First-principles data

Calculations on magnesium silver antimonide (MgAgSb) in Cmcm (compare: mixture) with PBE yield a DFT-PBE atomic volume of 23.17 Å3/atom and a ΔE_f (PBE) of -0.164 eV per atom. Measurements on MgAgSb (I-4c2) find a volume of 22.27 Å³/atom (diffraction). Calculations on low-temperature phase manganese bismuth in P6_3/mmc (double counting: fixed, kelvin: 600) with PBEsol+DMFT at 600 K with a fixed double counting, paramagnetic yield a DMFT-calculated electronic gap of the paramagnet of 0.0 eV, a largest PM-state long-lived site magnetic moment along one axis calculated with DMFT of 3.6 Bohr magnetons and a maximum instantaneous local moment along a single axis (DMFT) of 3.75 Bohr magnetons. Measurements on MnBi (low-temperature phase, NiAs type, P63/mmc) find a band gap of 0 eV (metallic, no gap). Calculations on CsNiInF6 in F-43m with r2SCAN+U yield an atomic volume of 16.0 Å3/atom. Calculations on β-lithium aluminide with r2SCAN yield an atomic volume of 16.0 Å3/atom. With r2SCAN+rVV10, we obtain for Sr3As2O2Te4 in C2 a magnetic moment of 0.00 μB/atom. With r2SCAN, we obtain for KBa2NPo in Cmcm a magnetic moment of 0.00 μB/atom. With r2SCAN, we obtain for CaPdBi in Pnma a ρ of 8.14 g/cm3, a cohesive energy of 3.64 eV per atom and an electronic density of states at the Fermi level N(E_F) of 0.49 per eV per atom. Calculations on CeSnI6 in P-31c with r2SCAN+rVV10 yield a calculated band-gap energy of 0.30 eV. Calculations on Na2MgGe in Cmcm with PBE yield a formation energy from the elements of -0.09 eV per atom. With PBE+D3(BJ), we obtain for a sheet of Bi3SbTe6 in Cm (1 layer) a cleavage energy of 0.45 J/m². Calculations on ordered CdS0.6Se0.4 in R3m (ε_biax = +3% in the (0001) plane) with LDA yield a calculated band-gap energy of 0.47 eV. Calculations on CaAsS3 in P21/c with r2SCAN with independent particles and HSE06's gap, where absorption reaches 1 per μm (remark: by direct transitions alone, 0.13 eV above the indirect gap) yield an absorption onset (α = 1 μm⁻¹) of 3.32 eV. With mBJ, we obtain for calcite-type scandium borate (ε_biax = +3.6% in the (0001) plane) a calculated minimum direct band gap of 5.149 eV. Calculations on SbBO3 in P2_1/c (without spin polarization) with r2SCAN yield a ρ of 4.16 g/cm3 and a cohesive energy of 5.38 eV per atom. With r2SCAN+rVV10, we obtain for L10 TiGa a highest Drude plasma frequency along any direction of 5.34 eV and a plasma frequency anisotropy (ω_p,max − ω_p,min) of 0.86 eV. With r2SCAN, we obtain for Mg3MoRhH15 in R3 (without spin polarization) a formation energy from the elements of -0.20 eV per atom.